Formula & Space group & Case & Method & Remark & Result & experiment \\
\hline
K₂CdZr(C₂O₄)₄·8H₂O & No. 82 & - & r2SCAN+rVV10 & - & atomic volume 10.5 Å³ per atom & - \\
Fe3Al2Si4 & Cmcm & Fe 2p core level, reference: LaFePO, in space group 129 & DFT-r2SCAN & - & core-electron binding energy (CEBE) measured from the Fermi level 707.35 eV; core-level binding energy shift 0.55 eV; initial-state core-level shift 0.35 eV; final-state screening contribution to the chemical shift 0.20 eV & - \\
K₂H₂S & No. 15 & - & G0W0+BSE & - & electron–hole binding energy of the lowest direct excitonic state 1.123 eV; spectral position of the lowest-energy bright exciton 5.142 eV; refractive index at 589 nm including excitonic effects 1.869 & - \\
Ag₂PdLa & No. 63 & - & DFT-r2SCAN & - & bulk modulus 87 GPa & - \\
Co₂Fe₃ & No. 139 & - & DFT-r2SCAN & - & C_abs/V of a small sphere in water (400–700 nm) 14 μm²/μm³; C_abs/V of a small sphere in water (700–1350 nm) 6.0 μm²/μm³ & - \\
C10H15N3OS & P-1 & - & r2SCAN+rVV10 & - & hull distance 161 meV/atom; E_coh 4.57 eV atom⁻¹; volumetric mass density 1.37 g/cm^3 & - \\
BaSrCaWO6 & P222 & - & DFT-HSE06 & - & calculated band gap 4.35 eV & - \\
Ti4TaNb2 & P-1 & - & DFT-r2SCAN & - & interband contribution to ε2 at 3 eV 17; interband contribution to ε2 at 5 eV 11 & - \\
Pb₃InZr₅ & No. 193 & - & DFT-r2SCAN & - & upper limit of the phonon spectrum 230 cm^-1; mean vibrational frequency 128 cm^-1; Debye characteristic temperature from the first moment of the phonon spectrum 246 K; width of the widest forbidden frequency range between phonon bands 0 cm^-1; ZPE 23.9 meV/atom; isochoric specific heat capacity (298 K) 0.182 kJ/(kg K) & - \\
K2AgAsCl6 & R-3 & - & r2SCAN+rVV10 & - & E_form -1.41 eV atom⁻¹ & - \\
HfNTe & No. 59 & - & r2SCAN+rVV10 & - & N NQCC (absolute value) 0.385 MHz; highest-frequency N NQR line 0.376 MHz; Vzz at the Te nucleus 45.8 ×10²¹ V/m²; ηQ(Te) 0.81 & - \\
Ga₆InAg & No. 25 & - & DFT-r2SCAN & - & Vzz at the Ag nucleus -1.63 ×10²¹ V/m²; ηQ(Ag) 0.37; Vzz at the In nucleus 3.62 ×10²¹ V/m²; ηQ(In) 0.55; In NQCC (absolute value) 67.6 MHz; highest-frequency In NQR line 11.0 MHz & - \\
AlZnON & No. 26 & N-site S, at the chemical potentials of the host's decomposition phases & r2SCAN with HSE06 band edges & - & E_form (EF at midgap) 2.14 eV & - \\
ZrAlGe & Cmcm & - & DFT-r2SCAN & - & atomic volume 18.3 Å³ per atom & - \\
AgYPbS₃ & No. 12 & - & DFT-r2SCAN & - & atomic volume 23.2 Å³ per atom & - \\
Sr3CaPd & Cm & - & DFT-r2SCAN & - & elastic stiffness C11 28.5 GPa; elastic stiffness C12 12.3 GPa; elastic stiffness C13 9.7 GPa; elastic stiffness C22 38.1 GPa; elastic stiffness C23 14.2 GPa; elastic stiffness C33 24.7 GPa & - \\
Cs2CaCrI6 & C2/m & - & r2SCAN+U+rVV10 & - & net spin moment 0.00 μB/atom & - \\
Hg₇S₅Te₂ & No. 160 & lattice parameters set to Cd₇S₅Te₂ values & DFT-PBEsol & - & calculated band gap 0.00 eV & - \\
V₂Cu₅O₁₀ & No. 14 & - & DFT-r2SCAN & - & elastic stiffness C46 1.4 GPa & - \\
Li2Pr2Ge3 & Cmcm & - & DFT-r2SCAN & - & Vzz at the Li nucleus -0.06 ×10²¹ V/m²; ηQ(Li) 0.42; Li NQCC (absolute value) 0.059 MHz; highest-frequency Li NQR line 0.031 MHz & - \\
MoZrGe & No. 62 & - & DFT-r2SCAN & - & Zr-4d N(EF) per eV per Zr atom 0.50; Mo-4d N(EF) per eV per Mo atom 0.58; Ge-4s N(EF) per eV per Ge atom 0.006; Ge-4p N(EF) per eV per Ge atom 0.076 & - \\
Zn₈Sc₃ & No. 71 & - & DFT-r2SCAN & - & unscreened Drude plasma frequency ħω_p 4.90 eV; minimum unscreened ħω_p over polarizations 3.42 eV; first (lowest) plasmon energy 13.52 eV; LSPR quality factor −ε′/ε″ (λ = 633 nm) 0.40; total solar absorptance of an opaque surface 38 %; visible light transmittance of a 10 nm film 37 % & - \\
La2VPt3Si4 & P-4m2 & - & DFT-r2SCAN & - & average Bader volume per La atom 20.3 Å³; average Bader volume per V atom 12.6 Å³; average Bader volume per Pt atom 24.3 Å³; average Bader volume per Si atom 14.5 Å³ & - \\
cubic tricobalt tetraselenide & - & - & r2SCAN+rVV10 & - & bulk modulus 93 GPa & - \\
Ir₄La₂Sb₃As & No. 115 & - & DFT-r2SCAN & - & antimony 5s occupation number per atom 1.5; occupied Sb 5s band center relative to the Fermi level -10.59 eV; antimony 5p occupation number per atom 3.2; occupied Sb 5p band center relative to the Fermi level -4.39 eV; arsenic 4s occupation number per atom 1.6; occupied As 4s band center relative to the Fermi level -11.96 eV & - \\
InOsBa₂O₆ & No. 225 & - & MACE-MPA-0 (machine-learned potential) & not the ground state; without LO-TO splitting & top zone-centre optical mode 709 cm^-1 & - \\
In₆Ni₄La & No. 121 & (100)-oriented surface, slab thickness = 10.0 Å & DFT-r2SCAN & - & density of states within about 0.2 eV of the Fermi energy 0.698 states/eV per atom & - \\
fluor-buergerite (NaFe₃Al₆Si₆O₃₀B₃F) & - & - & r2SCAN+U & - & B–O nearest-neighbor distance 1.37 Å; Si–O nearest-neighbor distance 1.61 Å; Al–O nearest-neighbor distance 1.88 Å; Fe–O nearest-neighbor distance 1.90 Å; Fe–F nearest-neighbor distance 2.20 Å; Na–O nearest-neighbor distance 2.55 Å & - \\
Cs2NaBi & P63/mmc & - & r2SCAN+rVV10 & - & phonon free energy at 50 K 10 meV/atom; phonon free energy at 100 K -2 meV/atom; phonon free energy at 200 K -43 meV/atom; phonon free energy at 298 K -95 meV/atom; phonon free energy at 600 K -300 meV/atom; phonon free energy at 1000 K -633 meV/atom & - \\
AuCu3-type In₃Yb & - & - & vdW-DF3-opt2 & - & atomic volume 24.4 Å³ per atom & volume = 24.60 Å³/atom (diffraction) \\
interface between amorphous Ta₀.₈Hf₀.₂O₂.₀₆N₀.₂₃ and 4H-SiC & - & - & r2SCAN with hybrid band edges & a learned potential made the glass & valence band offset (VBO, barrier for holes) 1.596 eV & - \\
CuLaTe₂ & No. 14 & - & r2SCAN+rVV10 & - & CBM effective mass 0.52 m_0 & - \\